DFT results

fcc Ag(111) on monoclinic YTaO4(010); r2SCAN+rVV10 (remark: this method failed a lab check: work of separation); ideal work of separation 0.536 J/m²
Ir2La6SeS3 (space group C2/m), recoil-free γ-ray resonance absorption by iridium-193; r2SCAN+rVV10; isomeric shift of iridium referred to Ir metal 3.83 mm/s
SnInCdCl5 (space group C2/c); r2SCAN+rVV10; EFG Vzz (Cd) -4.99 ×10²¹ V/m²; η of the EFG at Cd 0.15; EFG Vzz (In) 6.40 ×10²¹ V/m²; η of the EFG at In 0.38; magnitude of the In quadrupole coupling constant 119 MHz; highest NQR transition frequency for In 19.7 MHz
ZrPu3Na4S8 (space group R-3m); r²SCAN; g(EF) 0.51 per eV per atom
Sn2Zn3Cs2 (space group I213); HSE06; calculated smallest direct band-gap energy Eg,dir 0.77 eV; calculated band gap including spin-orbit coupling 0.74 eV; density ρ 4.15 g/cm^3; energy relative to competing phases 122 meV/atom
Zn2BaO3 (space group Cmc21); r²SCAN; mean atomic volume 14.9 Å³/atom
HfScAs (space group P4/nmm), in the unit cell of ScHfSb; GGA-PBEsol; single-crystal elastic constant C33 119.4 GPa; single-crystal elastic constant C44 42.48 GPa; VRH Poisson's ratio 0.224; aggregate compressional wave velocity VP 3.838 km s⁻¹; isotropic aggregate VS 2.289 km s⁻¹; elastic Debye temperature θD 268.6 K
IrNiCo2Sc4 (space group R-3m); r²SCAN; magnitude of the Sc spin magnetic moment with spin-orbit coupling 0.22 μ_B; magnitude of the Co spin magnetic moment with spin-orbit coupling 1.35 μ_B; magnitude of the Ni spin magnetic moment with spin-orbit coupling 0.56 μ_B; magnitude of the Ir spin magnetic moment with spin-orbit coupling 0.17 μ_B; total spin moment (SOC included) 1.33 μB per formula unit
RaNiO3 (space group P63/mmc); r2SCAN+U; average sound velocity vm 2.17 km s⁻¹; highest acoustic velocity v_max over all propagation directions 5.79 km s⁻¹; minimum acoustic velocity v_min over all propagation directions 1.24 km s⁻¹; polycrystalline acoustic impedance 33.2 MRayl; minimum lattice thermal conductivity at 300 K (Cahill model) 0.74 W/(m·K)
La2SnI2 (space group P-3m1); r2SCAN+rVV10 shifted to the HSE06 gap; calculated energy difference ΔE (absorption onset minus band gap) 0.24 eV; threshold energy for direct absorption of 10 per micrometer 0.77 eV; coefficient of direct absorption for 589 nm light 19 per μm; η_max of an ideal 0.5 μm thick solar cell (direct transitions only) 9.5 %
Sr3CaZn2 (space group P4mm), (110) surface, 5.4 Å film; LDA; vacuum work function 1.46 eV
Sn2NbTaY2 (space group P-4m2), shear strain of +3% between the [110] and [001] directions; MVS; electronic density of states near the Fermi level (within about 0.2 eV) 0.929 states/eV per atom
hexagonal ZrNi3(0001) on rhombohedral LaAlO3(0001); r2SCAN+rVV10; shortest nearest-neighbor distance across the interface 2.08 Å; interface dipole 2.25 eV
Ca2GeN2 (space group P42/mbc); HSE06; calculated VBM–CBM gap 0.07 eV
Pd2AuBr6 (space group C2/m); r2SCAN+rVV10; conduction-band density-of-states effective mass 1.5 mₑ; NC (300 K) 4.7e+19 cm^-3; energy separation to the next conduction band of the same spin 0.08 eV; effective mass of holes 3.5 mₑ; hole DOS mass mdh 4.0 mₑ; valence-band effective DOS at 300 K 2e+20 cm^-3
Sb2S3 (space group P21/m); LDA; mean atomic volume 23.9 Å³/atom [measured: Sb2S3 (Pnma): volume 24.33 Å³/atom (225 K, diffraction)]
cubic ZrO2 (space group Fm-3m); revPBE; zone-centre transverse optical phonon frequency 203 cm^-1 [measured: zone-centre TO phonon 354 cm⁻¹ (fluorite)]
Zr3C2Cl2 (space group R-3m); r²SCAN; mean atomic volume 17.3 Å³/atom
substitutional Pd on the Ti site at the C49-TiSi2(131)/Si(111) interface, areal density 1.3 × 10¹⁴ cm⁻²; r²SCAN (remark: another sort of site lies lower; a nearly equal site gives another shift; an idealized interface; this method failed its lab check); relative energy of an interstitial in bulk silicon (main interface site as zero) 1.53 eV; energy on the substitutional site in the first atomic layer of Si relative to the main interface site -0.41 eV; E(X_Ti, first atomic layer of C49-TiSi2) − E(X, main interface site) 0.00 eV; E_bulk − E_interface for a substitutional dopant on the Si site of C49-TiSi2, with E_interface taken at the main interface site 0.50 eV; E_bulk − E_interface for a substitutional dopant on the Ti site of C49-TiSi2, with E_interface taken at the main interface site 1.88 eV
U3CrTl3S8 (space group R-3m); r2SCAN+rVV10; magnetization 0.32 T; spin polarization at EF 100 %
Zn4CdSe4S (space group Imm2), at T = 300 K; r²SCAN; lattice thermal conductivity κL 9.6 W/(m·K); κ_lat without phonon-isotope scattering 9.9 W/(m·K); lattice thermal conductivity κL for 100 nm grains 4.2 W/(m·K); thermal diffusivity α (lattice only) 5.7 mm²/s; volumetric specific heat at constant volume 1.69 MJ/(m³ K); anharmonic linewidth/frequency (heat-capacity-weighted, %) 1.2
SnNi5Sb (space group P4/mmm); r²SCAN; mean atomic volume 13.9 Å³/atom
Hg2LiRbF8 (space group P-1); r²SCAN; electron occupation of the 4p subshell per rubidium atom 6.0; rubidium 4p band centre (filled states only, valence band top at zero) -7.76 eV; electron occupation of the 5d subshell per mercury atom 9.5; mercury 5d band centre (filled states only, valence band top at zero) -5.12 eV; electron occupation of the 2p subshell per fluorine atom 5.6; fluorine 2p band centre (filled states only, valence band top at zero) -2.33 eV
Zn4Au2Ba (space group Pnma); r²SCAN; enthalpy of formation -0.40 eV atom⁻¹